First-principles data

## Rh4Pt4Sb in I4/mmm
DFT-r2SCAN results
crystallographic density Dx: 16.16 g/cm^3
decomposition energy (negative if stable): 34 meV atom⁻¹
E_coh: 5.33 eV atom⁻¹
DOS at the Fermi level: 0.96 per eV per atom

## tetragonal VSr2O3Cl in P4/nmm
r2SCAN+rVV10 results
crystallographic density Dx: 4.75 g/cm^3
decomposition energy (negative if stable): -11 meV atom⁻¹
E_coh: 5.65 eV atom⁻¹
DOS at the Fermi level: 0.35 per eV per atom

## Pt2Te3 in R-3m
optB86b-vdW results
crystallographic density Dx: 9.89 g/cm^3
decomposition energy (negative if stable): 53 meV atom⁻¹
DOS at the Fermi level: 0.40 per eV per atom

## trigonal As2Se3 in P-3m1
r2SCAN+rVV10 results
crystallographic density Dx: 5.50 g/cm^3
E_coh: 2.94 eV atom⁻¹
measured: As2Se3 (amorphous): density 4.61 g/cm³ (298 K); As2Se3 (phase not stated): cohesive energy 2.93 eV per atom (heats of formation)

## Tl2W6Te3S3 in P-62m
DFT-r2SCAN results
crystallographic density Dx: 9.60 g/cm^3
decomposition energy (negative if stable): 92 meV atom⁻¹
E_coh: 5.14 eV atom⁻¹

## ThFe2Zn2 in I4/mmm
DFT-r2SCAN results
crystallographic density Dx: 9.02 g/cm^3
E_coh: 3.62 eV atom⁻¹
DOS at the Fermi level: 0.588 per eV per atom

## GdIr2 in Fd-3m
DFT-PBE results
crystallographic density Dx: 16.34 g/cm^3
decomposition energy (negative if stable): -164 meV atom⁻¹
E_coh: 6.90 eV atom⁻¹
DOS at the Fermi level: 0.50 per eV per atom

## orthorhombic YAsS in Pnma
r2SCAN+rVV10 results
crystallographic density Dx: 5.27 g/cm^3
decomposition energy (negative if stable): -82 meV atom⁻¹
E_coh: 5.33 eV atom⁻¹
DOS at the Fermi level: 0.01 per eV per atom

## ThTe2 in P-3m1
r2SCAN+rVV10 results
crystallographic density Dx: 6.74 g/cm^3
decomposition energy (negative if stable): 79 meV atom⁻¹
E_coh: 5.13 eV atom⁻¹

## tetragonal Ru2CaP2 in I4/mmm
DFT-PBEsol results
crystallographic density Dx: 6.452 g/cm^3
mean nearest-neighbour (NN) spacing: 2.479 Å
lattice parameter along the a axis: 4.030 Å
c-axis length: 9.640 Å
average nearest-neighbor distance at the 4-coordinate Ru site: 2.319 Å
measured: a = 4.044, c = 9.834 Å (powder X-ray diffraction)

## K2PdBr4 in P4/mmm
r2SCAN+rVV10 results
crystallographic density Dx: 3.67 g/cm^3
E_coh: 3.07 eV atom⁻¹
measured: density 3.559 g/cm³

## orthorhombic PtNa3H5 in Imm2
DFT-r2SCAN results
crystallographic density Dx: 3.54 g/cm^3
decomposition energy (negative if stable): 64 meV atom⁻¹
E_coh: 2.64 eV atom⁻¹

## Li7Rh5Cu2B4 in Cmmm
DFT-r2SCAN results
crystallographic density Dx: 5.70 g/cm^3
E_coh: 4.27 eV atom⁻¹
DOS at the Fermi level: 0.216 per eV per atom

## orthorhombic NbAuTl2O4 in Amm2
DFT-r2SCAN results
crystallographic density Dx: 9.57 g/cm^3
decomposition energy (negative if stable): 43 meV atom⁻¹
E_coh: 4.77 eV atom⁻¹

## cubic GaTaMn2 in Fm-3m
DFT-r2SCAN results
crystallographic density Dx: 10.29 g/cm^3
E_coh: 4.46 eV atom⁻¹
DOS at the Fermi level: 0.68 per eV per atom

## Tl2NiCoCl6 in P21/c
r2SCAN+U+rVV10 results
crystallographic density Dx: 5.44 g/cm^3
decomposition energy (negative if stable): 28 meV atom⁻¹